First-principles data

CsTmP₄O₁₂·6H₂O [C2/c, no. 15] by HSE06 (remark: 4f levels left out) -> calculated direct gap Eg^dir 7.50 eV
Na₄CdO₃ [P1̄, no. 2] by HSE06 -> calculated direct gap Eg^dir 2.63 eV, calculated band gap in the presence of spin-orbit coupling 2.63 eV
Co₃MnSe₄ [Cm, no. 8] by r2SCAN+rVV10 -> calculated direct gap Eg^dir 0.11 eV
Ag₂SnF₆ [P2₁/c, no. 14] by r2SCAN -> calculated direct gap Eg^dir 2.10 eV, calculated band gap in the presence of spin-orbit coupling 1.95 eV
C₈H₁₈O₁₂U [P1̄, no. 2] by HSE06 -> calculated direct gap Eg^dir 4.58 eV, calculated band gap in the presence of spin-orbit coupling 4.41 eV, calculated lowest direct energy gap with spin–orbit effects 4.41 eV
PbCdUO₆ [P312, no. 149] by HSE06 -> calculated direct gap Eg^dir 2.86 eV
Sm4GaSbS9 [Aea2] by HSE06, corrected for spin-orbit coupling (remark: 4f levels left out) -> calculated direct gap Eg^dir 3.07 eV; vs expt.: optical gap 2.23 eV (orthorhombic)
PuS₂Cl₂ [C2/m, no. 12] by HSE06 -> calculated direct gap Eg^dir 1.37 eV
Sn₂GeS₃ [Pnma, no. 62] by HSEsol -> calculated direct gap Eg^dir 1.35 eV, calculated band gap in the presence of spin-orbit coupling 1.01 eV, calculated density 5.00 g/cc
Nd3ZnAlO7 [P63] by HSE06 (remark: 4f levels left out) -> calculated direct gap Eg^dir 4.99 eV
C₂₀H₁₉F [P1̄, no. 2] by HSE06 -> calculated direct gap Eg^dir 3.88 eV, calculated band gap in the presence of spin-orbit coupling 3.87 eV
BaCdOS [P6₃mc, no. 186] by HSE06 -> calculated direct gap Eg^dir 3.03 eV, calculated band gap in the presence of spin-orbit coupling 3.02 eV
magnesium scandium sulfide (MgSc₂S₄) [Fd3̄m, no. 227] by r2SCAN -> calculated direct gap Eg^dir 1.99 eV; vs expt.: band gap 3.0 eV (powder, 300 K, optical)
NaAgFe₂S₄ [P2₁, no. 4] by HSE06 -> calculated direct gap Eg^dir 2.27 eV
Tl₂HfO₃ [P2₁/m, no. 11] by HSE06 -> calculated direct gap Eg^dir 2.40 eV, calculated band gap in the presence of spin-orbit coupling 1.90 eV, calculated lowest direct energy gap with spin–orbit effects 2.25 eV
SrHBr₃ [Pna2₁, no. 33] by HSE06 -> calculated direct gap Eg^dir 5.58 eV, calculated band gap in the presence of spin-orbit coupling 5.53 eV
AuInMoS₄ [P2, no. 3] by r2SCAN+rVV10 -> calculated direct gap Eg^dir 1.62 eV
KFeNp2S4 [Cmcm] by HSE06 -> calculated direct gap Eg^dir 0.85 eV
C13H12Br2N2OZn [P-1] by HSE06 -> calculated direct gap Eg^dir 3.27 eV, calculated band gap in the presence of spin-orbit coupling 3.25 eV
low-temperature monoclinic BaBiO3 [P21/c] by GW (G0W0 from r2SCAN) -> calculated direct gap Eg^dir 1.84 eV, QP weight at the VBM 0.73, spectral weight of the quasiparticle peak at the CBM 0.75, calculated band gap in the presence of spin-orbit coupling 0.68 eV, calculated lowest direct energy gap with spin–orbit effects 1.78 eV
Ni₆CrO₈ [Fm3̄m, no. 225] by r2SCAN+U -> calculated direct gap Eg^dir 0.64 eV
K₄Ge₂O[B₄O₈(OH)]₂ [C2/c, no. 15] by HSE06 -> calculated direct gap Eg^dir 6.24 eV, calculated band gap in the presence of spin-orbit coupling 6.24 eV
Ca₁₂BiFe₄Al₃Zr₈Si₄O₄₈ [C2, no. 5] by r2SCAN+U -> calculated direct gap Eg^dir 2.47 eV, calculated band gap in the presence of spin-orbit coupling 2.42 eV
Eu(ClO4)3 [P63/m] by r2SCAN -> calculated direct gap Eg^dir 0.16 eV
cadmium indium sulfide (CdIn₂S₄) [Fd3̄m, no. 227], on the r2SCAN structure by TASK -> calculated direct gap Eg^dir 2.92 eV; vs expt.: smallest direct gap 2.47 eV (300 K, photovoltaic effect)
Th2TaNbN6 [P21/c] by HSE06 -> calculated direct gap Eg^dir 1.32 eV, calculated band gap in the presence of spin-orbit coupling 1.25 eV, calculated lowest direct energy gap with spin–orbit effects 1.25 eV
UTeS [Pnma, no. 62] by HSE06 -> calculated direct gap Eg^dir 0.43 eV
Ga2(SO4)(TeO3)(OH)2 [P21/m] by r2SCAN+rVV10 -> calculated direct gap Eg^dir 5.01 eV, calculated band gap in the presence of spin-orbit coupling 4.86 eV
zircon-type scandium vanadate by HSE06 -> calculated direct gap Eg^dir 4.17 eV; vs expt.: optical gap 3.49 eV (77 K, lowest band of the luminescence excitation spectrum)
GdCuO₃ [R3̄c, no. 167] by r2SCAN -> calculated direct gap Eg^dir 0.89 eV
β-lead orthovanadate by HSE06 -> calculated direct gap Eg^dir 4.18 eV, calculated band gap in the presence of spin-orbit coupling 3.99 eV, calculated lowest direct energy gap with spin–orbit effects 3.99 eV
Ni2MnRhO6 [R3] by HSE06 -> calculated direct gap Eg^dir 0.51 eV